At the GLLB-SC level, HgCd<sub>2</sub>S<sub>2</sub>Se (#156) shows a hole effective mass m<sub>h</sub>* harmonically averaged over directions of 0.197 m_e.
According to GGA-PBEsol, aluminum nitride (AlN) ((0001) in-plane biaxial strain of +1%) has a hole effective mass m<sub>h</sub>* harmonically averaged over directions of 0.646 m_e, an arithmetic mean of the Voigt and Reuss shear moduli of 118.7 GPa, a Young's modulus (Voigt–Reuss–Hill average) of 294.5 GPa, a c<sub>11</sub> of 363.1 GPa and a c<sub>12</sub> of 121.8 GPa. In experiments on unstrained AlN (P63mc), the shear modulus is 131 GPa (ceramic, average over several tests, plate impact tests) and the Young's modulus is 320 GPa (ceramic). In experiments on unstrained AlN (wurtzite, P63mc), the C11 is 410 GPa (300 K) and the C12 is 149 GPa (298 K).
At the GGA-PBE level, zinc-blende cadmium selenide (#216) shows a hole effective mass m<sub>h</sub>* harmonically averaged over directions of 0.160 m_e. When CdSe (P63mc) is measured, the hole mass is 0.6 m_e (density-of-states).
According to LDA (VWN), AlBN<sub>2</sub> (#115) ((001) in-plane biaxial strain of -3.6%) (remark: doubtful) has a hole effective mass m<sub>h</sub>* harmonically averaged over directions of 0.857 m_e.
At the PBE+D3(BJ) level, ordered Hg<sub>0.5</sub>Zn<sub>0.5</sub>S (#156) shows a hole effective mass m<sub>h</sub>* harmonically averaged over directions of 0.218 m_e.
According to GGA-PBEsol, c-boron phosphide has a hole effective mass m<sub>h</sub>* harmonically averaged over directions of 0.277 m_e, an arithmetic mean of the Voigt and Reuss shear moduli of 163.6 GPa, a Young's modulus (Voigt–Reuss–Hill average) of 371.1 GPa, a c<sub>11</sub> of 346.0 GPa and a c<sub>12</sub> of 80.72 GPa. When it is measured, the shear modulus is 157 GPa (polycrystal, derived from nanoindentation modulus and X-ray bulk modulus), the Young's modulus is 324 GPa, the C11 is 315 GPa (cubic, single crystal, 298 K) and the C12 is 100 GPa (293 K).
At the r2SCAN+rVV10 level, Mo<sub>3</sub>WSe<sub>2</sub>Te<sub>6</sub> (#156) ((0001) in-plane biaxial strain of -1.2%) shows a hole effective mass m<sub>h</sub>* harmonically averaged over directions of 0.726 m_e, a strain-induced change in total energy of 3.806 meV atom⁻¹ and an average in-plane normal stress (+ tensile, − compressive) of -2.133 GPa.
According to GGA-PBE, Ca2ZrTiO6 (P4/mmm) (remark: doubtful) has a hole effective mass m<sub>h</sub>* harmonically averaged over directions of 1.332 m_e.
According to GGA-PBE, ordered CdS<sub>0.5</sub>Se<sub>0.5</sub> (#156) ((11-20) in-plane biaxial strain of +2.25%) has a hole effective mass m<sub>h</sub>* harmonically averaged over directions of 0.275 m_e.
According to GGA-PBEsol, HgZn<sub>2</sub>S<sub>3</sub> (#156) has a hole effective mass m<sub>h</sub>* harmonically averaged over directions of 0.335 m_e.
According to GGA-PBEsol, ordered Sc<sub>0.875</sub>In<sub>0.125</sub>N (#12) ((010) in-plane biaxial strain of -0.5%) has a hole effective mass m<sub>h</sub>* harmonically averaged over directions of 0.391 m_e.
At the GGA-PBEsol level, HfSiN<sub>2</sub>O (#9) (remark: doubtful) shows a hole effective mass m<sub>h</sub>* harmonically averaged over directions of 1.867 m_e.
At the PW91 level, BeTe (F-43m) shows a hole effective mass m<sub>h</sub>* harmonically averaged over directions of 0.287 m_e.
According to GGA-PBEsol, ScIn<sub>3</sub>O<sub>6</sub> (#146) (remark: doubtful) has a hole effective mass m<sub>h</sub>* harmonically averaged over directions of 2.034 m_e.
At the WC level, cubic lead hafnate (#221) (remark: doubtful) shows a hole effective mass m<sub>h</sub>* harmonically averaged over directions of 1.703 m_e.
According to r2SCAN+D4, cadmium diarsenide (CdAs<sub>2</sub>) (#98) has a hole effective mass m<sub>h</sub>* harmonically averaged over directions of 0.207 m_e. As measured, CdAs2 (I4122) has a hole mass of 0.346 m_e (tetragonal, single crystal, transverse, cyclotron resonance).
According to mBJ, NaInO2 (R-3m) (+1% uniaxial strain along [0001], other dimensions held) (remark: doubtful) has a hole effective mass m<sub>h</sub>* harmonically averaged over directions of 1.860 m_e.
At the rev-vdW-DF2 level, Se (P3221) (remark: doubtful) shows a hole effective mass m<sub>h</sub>* harmonically averaged over directions of 0.670 m_e. Experiment gives Se (trigonal, P3121) a hole mass of 1.4 m_e (density-of-states).
According to GGA-PBEsol, GeSi<sub>2</sub>O<sub>6</sub> (#5) ((001) in-plane biaxial strain of -4.5%) (remark: doubtful) has a hole effective mass m<sub>h</sub>* harmonically averaged over directions of 2.411 m_e.
At the GGA-PBEsol level, InKCs<sub>2</sub>I<sub>6</sub> (#225) ((001) in-plane biaxial strain of +1.2%) (remark: doubtful) shows a hole effective mass m<sub>h</sub>* harmonically averaged over directions of 1.137 m_e.
According to PBEsol+D3(BJ), ordered Mg<sub>0.5</sub>Zn<sub>0.5</sub>O (#160) (remark: doubtful) has a hole effective mass m<sub>h</sub>* harmonically averaged over directions of 0.715 m_e.
At the GLLB-SC level, Zn<sub>2</sub>HgTe<sub>3</sub> (#156) shows a hole effective mass m<sub>h</sub>* harmonically averaged over directions of 0.137 m_e.
At the GLLB-SC level, Zn2STe (R3m) shows a hole effective mass m<sub>h</sub>* harmonically averaged over directions of 0.253 m_e.
At the GGA-PBEsol level, AlSrGeH (#156) ((0001) in-plane biaxial strain of -1%) shows a hole effective mass m<sub>h</sub>* harmonically averaged over directions of 0.588 m_e, an arithmetic mean of the Voigt and Reuss shear moduli of 43.31 GPa, a Young's modulus (Voigt–Reuss–Hill average) of 103.3 GPa, a c<sub>11</sub> of 152.8 GPa and a c<sub>12</sub> of 43.46 GPa.
At the GGA-PBEsol level, YTlSe<sub>2</sub> (#140) shows a hole effective mass m<sub>h</sub>* harmonically averaged over directions of 0.334 m_e.
According to SCAN, indium(III) phosphide (InP) (under 2 GPa) has a hole effective mass m<sub>h</sub>* harmonically averaged over directions of 0.173 m_e. Measurements on InP (F-43m) at ambient pressure find a hole mass of 0.64 m_e (weighted average).
At the DFT-LDA level, Pt<sub>2</sub>NaS<sub>3</sub> (#166) shows a hole effective mass m<sub>h</sub>* harmonically averaged over directions of 1.259 m_e.
According to r²SCAN, cristobalite-type boron phosphate (remark: doubtful) has a hole effective mass m<sub>h</sub>* harmonically averaged over directions of 3.649 m_e.
According to GGA-PBE, ZrNa<sub>4</sub>CO<sub>6</sub> (#5) ((010) in-plane biaxial strain of +3%) (remark: doubtful) has a hole effective mass m<sub>h</sub>* harmonically averaged over directions of 6.022 m_e.
At the GGA-PBEsol level, NaNCO (R3m) (+0.5% biaxial strain in the (0001) plane) shows a hole effective mass m<sub>h</sub>* harmonically averaged over directions of 2.463 m_e, a strain-induced change in total energy of -0.013 meV atom⁻¹ and an average in-plane normal stress (+ tensile, − compressive) of 0.190 GPa.
At the GGA-PBEsol level, Ga<sub>2</sub>In<sub>2</sub>P<sub>3</sub>As (#6) shows a hole effective mass m<sub>h</sub>* harmonically averaged over directions of 0.139 m_e.
At the GGA-PBE level, B<sub>2</sub>NP (#115) shows a hole effective mass m<sub>h</sub>* harmonically averaged over directions of 0.280 m_e.